Q: What does r2SCAN with HSE06's shift give for amorphous Hf–Ti–Si–Al–O (14.4 at.% Hf, 8.2 at.% Ti, 6.5 at.% Si, 5.1 at.% Al and 65.8 at.% O) (remark: a learned potential made the glass)?
A: The calculated Tauc gap is 4.346 eV and the refractive index at 633 nm is 1.979.

Task: estimate the r²SCAN result for the (210) face of Zr4Fe4Si7 in No. 139 (terminated by ZrSi2 over Si).
Answer: outer atoms move out from slab middle (Zr) -0.21 Å

Q: What does r2SCAN+rVV10 give for Cs3RbNa2As2 in No. 156?
A: The bulk modulus is 15 GPa.

Task: estimate the GGA-PBEsol result for Ge4SSeTe2 in Cmmm.
Answer: volume 23.1 Å³ per atom

Task: estimate the r2SCAN+rVV10 result for ZrTeSeS in No. 11.
Answer: layer electron affinity 4.88 eV, layer thickness between outermost nuclei 6.74 Å, layer strain when freed 0.0 %, layer spacing in the crystal 9.68 Å and shortest contact between layers 4.04 Å

Task: estimate the r²SCAN result for NiIr5 in No. 8.
Answer: net magnetic moment 0.00 μB per atom

Q: What does r²SCAN give for Ti8FeAu3 in No. 123?
A: The field gradient Vzz (Fe) is 0.04 ×10²¹ V/m².

Q: What does r²SCAN give for FeRu2Ir in Pnma?
A: The sizes of spin moments (with spin-orbit coupling, Fe) is 2.82 μB.

Task: estimate the HSE06 with r2SCAN's spin-orbit shift result for a WSTe/HfSeS heterobilayer (remark: unreliable, as it has next to no gap).
Answer: calculated lower sheet's gap 1.411 eV and calculated upper sheet's gap 1.649 eV

Task: estimate the LDA (VWN) result for YGa2Si2 in No. 12.
Answer: calculated band gap 0.00 eV

Task: estimate the r2SCAN with spin–orbit coupling result for Ti3VGa2 in No. 65.
Answer: spin magnetisation 0.08 T

Task: estimate the r²SCAN result for alpha-WB in I41/amd.
Answer: bulk modulus 362 GPa
In experiments on it, the bulk modulus is 381 GPa (powder, radial X-ray diffraction in a diamond anvil cell to 36 GPa).

Task: estimate the r²SCAN result for Mg8InGa2 in No. 12.
Answer: elastic constant (C11) 63.6 GPa, elastic constant (C12) 31.3 GPa, elastic constant (C13) 29.4 GPa, elastic constant (C22) 81.4 GPa, elastic constant (C23) 33.7 GPa and elastic constant (C33) 79.4 GPa

Q: What does HSE give for ScTiS in P4/nmm?
A: The sizes of the largest moments within atomic spheres (Ti) is 0.79 μB.

Task: estimate the GGA-PBEsol result for Sc2SiGeO7 in No. 8.
Answer: volume 11.9 Å³ per atom

Q: What does rVV10 give for TiSnPtSe6 in P3m1 (+1.2% biaxial strain in the (0001) plane)?
A: The lowest optical phonon at the zone centre (negative if imaginary) is 22.12 cm⁻¹.